Computed values

Al3As2Sb [I-4m2] by DFT-PBEsol (remark: doubtful) => static permittivity 12.5
GaInN2 [P-4m2] by DFT-PBEsol => calculated smallest direct gap 0.292 eV [measured: In0.5Ga0.5N (alloy, wurtzite, P63mc): band gap = 1.75 eV (film, 295 K, optical absorption)]
Bi13O20 [R3] by r²SCAN+rVV10 (remark: without LO-TO splitting) => top optical phonon 645 cm⁻¹
beta-Sn [I41/amd], biaxial ε∥ = +4.5%, (001) plane by DFT-PBEsol => lowest optical phonon at the zone centre (negative if imaginary) 31.18 cm⁻¹, resistivity from phonons at 300 K (in the basal plane) 13.06 μΩ cm, resistivity from phonons at 300 K (along c) 15.56 μΩ cm, electron-phonon coupling constant λ 1.037, electrons' mean free path at 300 K 6.287 nm [measured: Sn (I41/amd): resistivity = 9.01 μΩ cm (in the basal plane, at 273 K, on a single crystal); unstrained Sn (I41/amd): resistivity = 13.1 μΩ cm (single crystal, along c, at standard temperature), electron–phonon coupling constant = 0.69 (by McMillan's formula, from measured Tc with mu*=0.1 and mean phonon frequency 110 K)]
Ru [Fm-3m] by DFT (r2SCAN) => density of states within about 0.4 eV of the Fermi level 1.059 states/eV per atom
Be2Si [Fm-3m] by DFT-PBE => net moment 0.00 μB per atom
InGa2P3 [I-4m2] by rVV10 => hole mass (harmonic mean over directions) 0.171 m_e
tetragonal CsO2, biaxial ε∥ = +2%, (110) plane by DFT (r2SCAN) => strain normal to the (110) plane -0.583 %
stannite-type Cu2CdSnTe4 by DFT-PBEsol => volume 29.5 Å³ per atom
PbV2O6 [P-3] by DFT (r2SCAN) => calculated least direct gap 2.46 eV [measured: PbV2O6 (Pnma): band gap = 2.6 eV]
SrMgIn8 [P4/m], wavelength: 633, thickness: 10 by DFT-PBEsol => least plasma energy over polarisations 5.75 eV, reflectance at 633 nm 83 %, plasmonic quality −ε1/ε2 at 633 nm 1.44, lightness L* 93, redness a* 0.00, yellowness b* -1
Ge3Si [P3m1], -4.5% biaxial strain in the (0001) plane by DFT (r2SCAN) => volume 20.4 Å³ per atom
PbSb2O6-type SrSb2O6 [P-31m] by DD-r²SCANH with spin-orbit coupling => calculated band gap 6.52 eV [measured: band gap = 5.0 eV (powder, optical)]
Ga2TeSe [P3m1], 2D slab, 1-layer by PBE+D3(BJ) => cleavage energy 0.31 J/m²
cubic Laves phase SrIr2, biaxial ε∥ = -3%, (001) plane by rVV10 => density of states within about 0.2 eV of the Fermi level 0.967 states/eV per atom
Zn6Bi [P-3] by DFT (r2SCAN) => energy of formation 0.03 eV per atom
KSnGeH [P3m1] by DFT (r2SCAN) => volume 25.2 Å³ per atom
rock-salt NaF [Fm-3m], ε_[111] = +1%, uniaxial by GW (G₀W₀@PBE) => calculated smallest direct gap 10.52 eV [measured: unstrained NaF (Fm-3m): band gap = 11.5 eV]
cristobalite-type BPO4 by DFT-PBEsol => energy of formation -2.42 eV per atom
ThNCl [P4/nmm], temperature: 300 by Boltzmann equation in PBEsol => mean lattice thermal conductivity at 300 K by the Boltzmann equation in PBEsol 7.85 W/(m K)
Al2NP [P-4m2] by PET-OMAD-S (machine-learned potential) (remark: without LO-TO splitting) => top optical phonon 533 cm⁻¹
Al3P2Sb [P3m1], with the lattice vectors of Al3P2As by rSCAN (remark: doubtful: so small a gap may close between the k-points) => calculated band gap 0.10 eV
La2Ru [R-3m] by r²SCAN+rVV10 => net moment 0.00 μB per atom
SrLa3SnSe3 [Pm-3m] by r²SCAN+rVV10 => density 5.82 g/cm³, cohesive energy 5.25 eV/atom, states at Fermi level 0.32 per eV per atom
Y2MgGeO6 [P21/c] by G₀W₀@r²SCAN, before the exciton => calculated band gap by G0W0, before the exciton 7.47 eV
CdHgS2 [R3m] by GLLB-SC => hole mass (harmonic mean over directions) 0.214 m_e
TiCoCuAl [P4mm] by DFT-PBEsol => energy of formation -0.37 eV per atom
CsBaP [P4/nmm] by hybrid DFT (HSE06) => calculated band gap 1.62 eV
KNbSe2 [P-6m2] by r²SCAN+rVV10 (remark: without LO-TO splitting) => top optical phonon 307 cm⁻¹
PdB [Pnma] by DFT-PBEsol => density of states within about 0.2 eV of the Fermi level 0.384 states/eV per atom
LiVRhGa [F-43m] by HSE06, on the structure from r²SCAN+rVV10, of the electrons alone => refractive index in HSE06 5.256, birefringence in HSE06 0.000
AlPO4 [P63] by DFT (r2SCAN) => electronic permittivity by r2SCAN 1.84 [measured: AlPO4 (P3221): electronic permittivity = 2.35 (along c, optical value quoted from Weber's handbook)]